DFT results

Crystal, Symmetry, System, Functional, Remark, Result, lab value
RbGd2CuTe4, Cmcm, -, r2SCAN+rVV10, -, atomic volume 32.2 Å³/atom, -
Ca6As2N, P2_1/c, -, r2SCAN+rVV10, -, N NQCC (absolute value) 0.730 MHz; highest NQR transition frequency for N 0.663 MHz, -
K2CaCoF6, P2/m, -, r2SCAN+U, -, E above hull 32 meV per atom; density 3.17 g cm⁻³, -
MgTi5, Cm, -, r²SCAN, -, "3d orbital population per Ti atom (occupied states) 3.0; titanium 3d band centre (filled states only, Fermi level at zero) -1.22 eV", -
Ba2ZnSi2S7, C2/c, absolute temperature 600 K, r2SCAN+rVV10, -, frequency at which the normalised accumulated lattice thermal conductivity for 100 nm crystallites reaches 50% 37 cm⁻¹; frequency at which the normalised accumulated lattice thermal conductivity for 100 nm crystallites reaches 90% 123 cm⁻¹, -
ScNb2Mn3, P4/mmm, -, HSE, -, theoretical E_gap 0.00 eV, -
PbZnTi2O6, C2/c, -, r²SCAN, -, theoretical lowest direct bandgap including spin-orbit interaction 3.05 eV, -
Cs3NpO2Cl4, C2/c, -, r2SCAN+rVV10, -, atomic volume 31.3 Å³/atom, volume 31.91 Å³/atom (diffraction)
Zn2SiSe4 (101), I-42m, -, r2SCAN+rVV10, -, valence band maximum below the vacuum level 6.03 eV, -
C3H3ClN2O3, P21/m, -, rVV10, without LO-TO splitting, ω_max(Γ) 3115 cm⁻¹, -
C12H20N10O6Zn, P-1, -, r2SCAN+rVV10, -, theoretical E_gap 3.68 eV, -
Ba4Zn2Si21, Ama2, -, r²SCAN, -, formation energy -0.22 eV atom⁻¹, -
hexagonal cesium cadmium tribromide, -, n-type carriers, HSE06 + SOC, -, peak relaxation-time-normalized power factor at 300 K 2.6 ×10¹⁰ W/(m K² s); peak relaxation-time-normalized power factor at 600 K 9.3 ×10¹⁰ W/(m K² s); peak relaxation-time-normalized power factor at 900 K 18 ×10¹⁰ W/(m K² s), -
I4/mmm MoSi2(001) on Pnma SrSnO3(001), -, -, r2SCAN+rVV10 with HSE06 band edges, this method failed a lab check: a barrier's change between two metals on one substrate, n-SBH 0.121 eV; p-SBH 3.45 eV, -
Ba4Ag3In, Pmm2, -, r²SCAN, -, bulk elastic modulus 23 GPa, -
U2Nb, P6/mmm, -, HSE, -, N(E) within ~0.2 eV of EF 0.951 states/eV per atom; mean Fermi velocity ⟨vF⟩ 3.474 10⁵ m/s, -
CuAl3As2Se2, P-4m2, -, DFT-LDA, -, electron band mass 0.13 m0, -
La2FeZnO6, R-3, -, AM05, -, magnetic moment 0.20 μB per atom, -
manganese disulfate, C2/m, -, r2SCAN+U+rVV10, without LO-TO splitting, ω_max(Γ) 1345 cm⁻¹, -
LuCuHgAs2, P3m1, -, PET-MAD-S 1.6 (machine-learned potential), -, Hill shear modulus 28.44 GPa; Hill-averaged Young's modulus 74.57 GPa; C11 114.8 GPa; C12 41.57 GPa; C13 45.57 GPa; C33 98.11 GPa, -
TlHgAuS2, P2/c, -, r2SCAN+rVV10 shifted to the HSE06 gap, -, theoretical energy difference ΔE (absorption onset minus band gap) 0.66 eV; direct absorption onset at α = 10 μm⁻¹ 2.37 eV; direct absorption coefficient at 589 nm 6.0 per μm; ideal PCE at 0.5 μm absorber thickness (direct transitions only) 14.7 %, -
Li2BaCd2Ge2, R-3m, electrons, HSE06 + SOC, -, Seebeck coefficient at 600 K and a carrier concentration of 1e+18 cm⁻³ -19 μV/K; Seebeck coefficient at 600 K and a carrier concentration of 1e+19 cm⁻³ -19 μV/K; Seebeck coefficient at 600 K and a carrier concentration of 1e+20 cm⁻³ -19 μV/K; Seebeck coefficient at 600 K and a carrier concentration of 1e+21 cm⁻³ -14 μV/K, -
Zr6IrZn5, Cmmm, -, r²SCAN, -, elastic tensor component C11 207 GPa; elastic tensor component C12 61.3 GPa; elastic tensor component C13 109 GPa; elastic tensor component C22 208 GPa; elastic tensor component C23 110 GPa; elastic tensor component C33 160 GPa, -
C14H12N2O4, P-1, -, r2SCAN+rVV10, -, E above hull 181 meV per atom; E_coh 5.20 eV atom⁻¹; density 1.55 g cm⁻³, -